Simulation summary

According to HSE06, Al1 Ca1 Hf1 Ir1 [F-43m] has a volume per atom of 17.8 Å³/atom.
According to r2SCAN+rVV10, Ga1 In1 Te2 [P2/m] has a volume per atom of 34.1 Å³/atom.
Experiment gives C4H10NO5Re (Pca21) at ambient pressure a volume of 9.40 Å³/atom (100 K, diffraction). At the HSE06+D3 level, C4H10NO5Re [Pca21] (at 2 gigapascals) shows a volume per atom of 8.6 Å³/atom.
At the r2SCAN level, Al3 Ga1 N4 [P3m1] (at 20 gigapascals) shows a volume per atom of 9.8 Å³/atom.
At the PBE+D3 level, Ca1 O1 S1 Zn1 [P63mc] shows a volume per atom of 17.1 Å³/atom.
According to HSE06, Mg1 O12 V5 [P1] has a volume per atom of 13.5 Å³/atom.
According to PET-OMat-S (machine-learned potential), MgHgSi2As4 [I-4] has a volume per atom of 24.5 Å³/atom.
At the r2SCAN+rVV10 level, Cs4Th2(P2S6)3 [P-1] shows a volume per atom of 27.1 Å³/atom.
According to r2SCAN, MgIr2Ga [P4/mmm] has a volume per atom of 14.0 Å³/atom.
According to r2SCAN, Np1 Pt1 Sb1 [F-43m] has a volume per atom of 24.9 Å³/atom.
According to vdW-DF3-opt1, Hf3 S5 Te1 [P3m1] has a volume per atom of 22.9 Å³/atom.
According to r2SCAN+rVV10, Bi4 Ca1 Cd2 Mg3 [P2/m] has a volume per atom of 28.9 Å³/atom.
According to optB86b-vdW, Ag2 Ti1 [P-3m1] has a volume per atom of 16.9 Å³/atom.
When SrCl2 (Fm-3m) is measured, the volume is 28.30 Å³/atom (diffraction). At the AM05 level, fluorite-type SrCl2 [Fm-3m] shows a volume per atom of 28.2 Å³/atom.
According to r2SCAN, La2 Sb1 Se1 [Fd-3m] (biaxially strained by +2.4% in the (001) plane) has a volume per atom of 33.1 Å³/atom.
According to PBEsol, Cu2 Hg1 O4 [I41/amd] has a volume per atom of 12.4 Å³/atom.
According to MACE-MPA-0 (machine-learned potential), Co1 Nb1 Pt1 Ru1 [Pmmm] has a volume per atom of 14.4 Å³/atom.
At the HSE06 level, Ga1 Mn1 Pt2 [Fm-3m] shows a volume per atom of 15.0 Å³/atom.
According to PBEsol, Au2 Cu1 Sn4 [R-3m] has a volume per atom of 22.3 Å³/atom.
At the r2SCAN level, TaRh5 [Cmmm] (+0.5% biaxial strain in the (010) plane) shows a volume per atom of 14.3 Å³/atom.
At the MACE-MPA-0 (machine-learned potential) level, Sn5S2SeTe2 [C2/m] shows a volume per atom of 28.6 Å³/atom.
According to r2SCAN, As4 Fe3 Mn5 [P-42m] has a volume per atom of 14.9 Å³/atom.
According to r2SCAN, Cl4 Cu3 Li1 [I-42m] has a volume per atom of 19.5 Å³/atom.
At the PET-MAD-S 1.6 (machine-learned potential) level, Hg5Se4Te [R3m] (+3% biaxial strain in the (0001) plane) shows a volume per atom of 32.0 Å³/atom.